Simulation summary

[r2SCAN+rVV10] Po1 Sb1 (space group Fm-3m): density = 8.31 g/cm³, energy above competing phases = 87 meV/atom, cohesive energy = 2.56 eV/atom, states at Fermi level = 0.54 per eV per atom
[PET-OMAD-S (machine-learned potential)] L10 NiCu: volume = 10.8 Å³ per atom
[DFT-PBE] Au1 Mn1 (space group P4/mmm): net moment = 0.00 μB per atom
[r2SCAN+rVV10] S3 Sb2 (space group Cm): energy of formation = -0.24 eV per atom [lab value: S3 Sb2 (stibnite, Pnma): formation enthalpy -151.4 kJ/mol, or -0.3138 eV/atom (298.15 K)]
[DFT-r2SCAN] PbCr2Se4 (space group P2/m): volume = 24.2 Å³ per atom
[DFT-r2SCAN] Fe10 O17 Rb4 (space group R3): density = 5.13 g/cm³, energy above competing phases = 53 meV/atom, cohesive energy = 4.85 eV/atom
[MACE-MPA-0 (machine-learned potential)] rock-salt BaTe(110) surface, film 4.9 angstroms in thickness: surface energy = 0.40 J/m²
[DFT-PBEsol] 2H-CuInO2: volume = 13.7 Å³ per atom [lab value: CuInO2 (R-3m): volume 13.60 Å³/atom (diffraction)]
[r2SCAN+rVV10] S3 Sn1 Tl4 (space group I4/mcm): volume = 25.8 Å³ per atom [lab value: S3 Sn1 Tl4 (P4/ncc): volume 27.26 Å³/atom (diffraction)]
[PBE+U linear response] F3 Mn1 (space group C2/c), transition: Curie: Curie-Weiss temperature by linear response = 222 K, magnon bandwidth by linear response = 57 meV, spin-wave stiffness by linear response = 63 meV Å² [lab value: Curie-Weiss temperature 8 K]
[DFT-PBE] K2 Li1 Se4 V1 (space group Fddd): density = 3.13 g/cm³, cohesive energy = 3.47 eV/atom
[DFT (LDA)] Ga1 In2 N4 Sc1 (space group R-3m): volume = 11.1 Å³ per atom
[DFT-r2SCAN] Cu1 Ni1 Sn1 (space group P3m1): lowest optical phonon at the zone centre (negative if imaginary) = 104.3 cm⁻¹
[r2SCAN+rVV10] BaMg2F6 (space group P4/mmm): density = 3.93 g/cm³, energy above competing phases = 48 meV/atom, cohesive energy = 5.20 eV/atom
[DFT-PBE] O1 Sn1 (space group R-3): volume = 23.0 Å³ per atom [lab value: O1 Sn1 (P4/nmm): volume 17.46 Å³/atom (diffraction)]
[RPBE] As2 Be1 Ge1(11-20) surface (space group R3m), film 7.7 angstroms in thickness (remark: doubtful: it includes the strain energy of another functional's geometry): surface energy = 0.58 J/m²
[AM05] wurtzite AlN (space group P63mc), -2.25% biaxial strain in the (0001) plane, other dimensions held: hole mass (harmonic mean over directions) = 0.784 m_e, energy relative to the unstrained cell = 17.61 meV/atom, mean in-plane stress, positive in tension = -12.60 GPa
[WC] B2 RuAl (remark: without LO-TO splitting): top optical phonon = 319 cm⁻¹
[DFT-r2SCAN] Ga1 Pt2 V1 (space group I4/mmm): largest atomic moment = 1.94 μB, magnetisation = 0.00 T, size of the spin polarisation at Fermi level = 0.0 %, lead of parallel spins over the best other order = -55 meV per magnetic atom
[DFT-r2SCAN] F6 Li1 Rb2 Tl1 (space group Fm-3m): lowest optical vibration = 80 cm⁻¹, lowest polar vibration = 95 cm⁻¹, width of negative permittivity between 30 and 330 cm⁻¹ = 102 cm⁻¹
[DFT-r2SCAN] TiWN2 (space group P63/mmc): density = 10.92 g/cm³, cohesive energy = 6.65 eV/atom, states at Fermi level = 0.31 per eV per atom
[DFT-r2SCAN] SmMnSbO (space group P4/nmm): density = 7.01 g/cm³, energy above competing phases = -62 meV/atom
[DFT-PBEsol] Mo1 N1 Ti1 (space group I41md): lowest optical phonon at the zone centre (negative if imaginary) = 107.9 cm⁻¹
[PET-OMat-S (machine-learned potential)] Al1 As2 Ga2 N1 (space group Pm): volume = 18.7 Å³ per atom
[PET-MAD-S 1.6+D3(BJ) (machine-learned potential)] 4H-SnS2, 2D sheet, 4L: cleavage energy = 0.31 J/m²
[DFT-r2SCAN] chalcopyrite CuGaS2: density = 4.41 g/cm³, cohesive energy = 3.87 eV/atom [lab value: density 4.2 g/cm³ (gallite)]
[DFT-r2SCAN] perovskite-type DyRh3B (remark: 4f moments left out; the magnetic order is undecided): largest atomic moment = 0.20 μB, magnetisation = 0.09 T, size of the spin polarisation at Fermi level = 2 %, lead of parallel spins over the best other order = 2 meV per magnetic atom
[DFT-PBE] γ-MoC: density of states within about 0.2 eV of the Fermi level = 0.219 states/eV per atom, mean Fermi velocity = 5.463 10⁵ m/s
[DFT-PBE] Ni2 S2 Tl1 (space group I4/mmm): net moment = 0.00 μB per atom
[DFT-r2SCAN] Ca3 Pt1 Sr1 (space group Amm2): energy of formation = -0.47 eV per atom
[DFT-r2SCAN] Cd1 In1 Te4 Zn2 (space group R3m): volume = 30.9 Å³ per atom
[r2SCAN+U] Cr2 Li3 O5 (space group P1): energy above competing phases = 27 meV/atom